Computed values

Sn9Si7 (space group P3m1, trigonal), +1.5% biaxial strain in the (0001) plane
functional: r²SCAN
a-axis length: 4.340 angstrom
cell parameter along the c axis: 28.20 angstrom
D_calc: 4.567 g/cc
average nearest-neighbor distance: 2.597 angstrom
minimum first-shell distance around Si: 2.349 angstrom
longest Si bond length in the first coordination shell: 2.643 angstrom

Mg2Pt2ZnIn (space group P-4m2, tetragonal), at 4 GPa
functional: r²SCAN
a-axis length: 4.312 angstrom
cell parameter along the c axis: 6.134 angstrom
D_calc: 9.013 g/cc
average nearest-neighbor distance: 2.633 angstrom
minimum first-shell distance around Zn: 2.605 angstrom
longest Zn bond length in the first coordination shell: 2.605 angstrom

ScPd6Bi (space group P4/mmm)
functional: r²SCAN
a-axis length: 5.713 angstrom
cell parameter along the c axis: 4.043 angstrom
D_calc: 11.23 g/cc
average nearest-neighbor distance: 2.803 angstrom

SrCa3Rh (space group P-1, triclinic)
functional: r²SCAN
a-axis length: 6.877 angstrom
unit cell dimension b: 7.785 angstrom
cell parameter along the c axis: 7.924 angstrom
D_calc: 2.865 g/cc
average nearest-neighbor distance: 2.885 angstrom
smallest interatomic separation: 2.795 angstrom

strontium tellurate (space group I4_1/a, tetragonal)
functional: r²SCAN
a-axis length: 5.472 angstrom
cell parameter along the c axis: 11.93 angstrom

Pd3Al (space group I4/mcm)
functional: r²SCAN
a-axis length: 5.369 angstrom
cell parameter along the c axis: 8.079 angstrom
D_calc: 9.875 g/cc
average nearest-neighbor distance: 2.557 angstrom
smallest interatomic separation: 2.514 angstrom

Heusler Ni2TiGa
functional: rev-vdW-DF2
a-axis length: 5.857 angstrom
measured: a = 5.88 Å (diffraction)

Ca2Rh3Pt (space group R-3m)
functional: r²SCAN
a-axis length: 5.312 angstrom
cell parameter along the c axis: 13.17 angstrom
D_calc: 9.038 g/cc
average nearest-neighbor distance: 2.813 angstrom
minimum first-shell distance around Pt: 2.678 angstrom
longest Pt bond length in the first coordination shell: 2.678 angstrom

Sr3InO (space group Pmma, orthorhombic)
functional: r²SCAN
a-axis length: 9.382 angstrom
unit cell dimension b: 3.981 angstrom
cell parameter along the c axis: 9.020 angstrom

NaCeP2Se6 (space group P2_1/c, monoclinic)
functional: PBE0
a-axis length: 12.636 angstrom
unit cell dimension b: 7.790 angstrom
cell parameter along the c axis: 11.775 angstrom
angle between the a and c axes: 113.99 °

Cs3RbK2Bi2 (space group P3m1)
functional: HSE06
a-axis length: 6.367 angstrom
cell parameter along the c axis: 12.10 angstrom
D_calc: 3.832 g/cc
average nearest-neighbor distance: 3.836 angstrom
average distance d_avg from Bi to the 11 nearest atoms: 4.022 angstrom

Li2CdGeS4 (space group Pmn21)
functional: optB86b-vdW
a-axis length: 7.771 angstrom
unit cell dimension b: 6.821 angstrom
cell parameter along the c axis: 6.402 angstrom
measured: a = 7.737, b = 6.85, c = 6.369 Å (296 K, diffraction, on the paper's own axes)

LaBi2O4Cl (space group P4/mmm, tetragonal), -0.5% biaxial strain in the (001) plane
functional: r²SCAN
a-axis length: 3.936 angstrom
cell parameter along the c axis: 9.174 angstrom
D_calc: 7.668 g/cc
average nearest-neighbor distance: 2.422 angstrom
minimum first-shell distance around Cl: 3.417 angstrom
longest Cl bond length in the first coordination shell: 3.936 angstrom
measured: unstrained LaBi2O4Cl (P4/mmm): a = 3.955, c = 9.127 Å (X-ray and neutron powder diffraction)

BeCdZn2S4 (space group R3m, rhombohedral), -1.5% biaxial strain in the (0001) plane
functional: r²SCAN
a-axis length: 3.731 angstrom
cell parameter along the c axis: 38.20 angstrom
D_calc: 4.115 g/cc
average nearest-neighbor distance: 2.264 angstrom
minimum first-shell distance around S: 2.081 angstrom
longest S bond length in the first coordination shell: 2.501 angstrom

CsK2At3 (space group P-3m1)
functional: HSE06
a-axis length: 5.325 angstrom
cell parameter along the c axis: 13.12 angstrom
D_calc: 4.335 g/cc
average nearest-neighbor distance: 3.734 angstrom
smallest interatomic separation: 3.692 angstrom

GeSi2N4 (space group P2_1/m, monoclinic), Sn at the Si position (Sn_Si) (site 1 of 2), 1 in 8
functional: r²SCAN
a-axis length: 7.815 angstrom
unit cell dimension b: 3.009 angstrom
cell parameter along the c axis: 7.824 angstrom
doped-site bond distance d_avg, averaged over the 4 nearest neighbours: 1.980 angstrom
volumetric strain based on volume per atom: 4.062 %

CsMnCrF6 (space group P312)
functional: r²SCAN
a-axis length: 5.450 angstrom
cell parameter along the c axis: 6.441 angstrom